Calculated properties

| Formula | Symmetry | Case | Functional | Remark | Result | measured |
|---|---|---|---|---|---|---|
| TiRu7O16 | Immm | 600 K | r²SCAN | - | frequency below which heat is carried (50%) 73 cm-1; frequency below which heat is carried (90%) 216 cm-1 | - |
| Ca2N | Fd-3m | - | r²SCAN | - | plasma frequency 0.42 eV; rms Fermi velocity 1.86 ×10⁵ m/s; resistivity times mean free path 626 ×10⁻¹⁶ Ω m² | Ca2N (R-3m): plasma energy 2.78 eV (Drude-Lorentz fit to reflectivity) |
| ZrSnPtS6 | P-31c | - | r2SCAN+rVV10 | - | density 4.947 g/cm³; mean distance to the nearest neighbour 2.447 Å; lattice constant a 6.227 Å; lattice constant c 11.94 Å; mean distance from the Zr site to its 6 nearest neighbours 2.587 Å | - |
| NaInUCl6 | P-31c | - | r2SCAN+U | - | other spins edge below the valence band top 0.30 eV; other spins edge above the conduction band bottom 0.93 eV | - |
| TaV2Ga | P4/mmm | - | r²SCAN | - | states at the Fermi level 0.50 per eV per atom | - |
| alpha-La2S3 | - | mobile electrons | r2SCAN+SOC | - | Seebeck coefficient at 900 K (doping 1e+18 per cm³) -544 μV/K; Seebeck coefficient at 900 K (doping 1e+19 per cm³) -348 μV/K; Seebeck coefficient at 900 K (doping 1e+20 per cm³) -163 μV/K | - |
| Bi11NiF36 (001) | C2 | - | GGA-PBEsol | - | surface energy 0.33 J/m2 | - |
| Sr2HgSn | P4/mmm | - | TPSS | doubtful: it includes the strain energy of another functional's geometry | energy of formation -0.65 eV/atom | - |
| Al2GeS | I-42d | 600 K | r²SCAN | - | lattice thermal conductivity (a) 7.3 W/(m K); lattice thermal conductivity (b) 7.3 W/(m K); lattice thermal conductivity (c) 8.0 W/(m K) | - |
| amorphous Si0.54B0.36Zn0.1O1.72 | - | - | r2SCAN+rVV10 | a learned potential made the glass; the cells have voids; this method failed its lab check; its conductivities tend to be low | Allen-Feldman thermal conductivity (100 K) 0.384 W/(m K); Allen-Feldman thermal conductivity (150 K) 0.518 W/(m K); Allen-Feldman thermal conductivity (200 K) 0.613 W/(m K); Allen-Feldman thermal conductivity (250 K) 0.684 W/(m K); Allen-Feldman thermal conductivity (400 K) 0.819 W/(m K); Allen-Feldman thermal conductivity (500 K) 0.871 W/(m K) | - |
| P213 ruthenium monosilicide (110) covered by Cmcm CaAg(001) | - | - | r2SCAN+rVV10 | - | shortest distance across 2.55 Å; interface dipole -2.12 eV | - |
| SrMgSbF (102) | P4/nmm | MgF-terminated, with Sb beneath | r²SCAN | - | filled surface states above valence top 0.43 eV; tensile surface stress averaged over directions 0.8 N/m | - |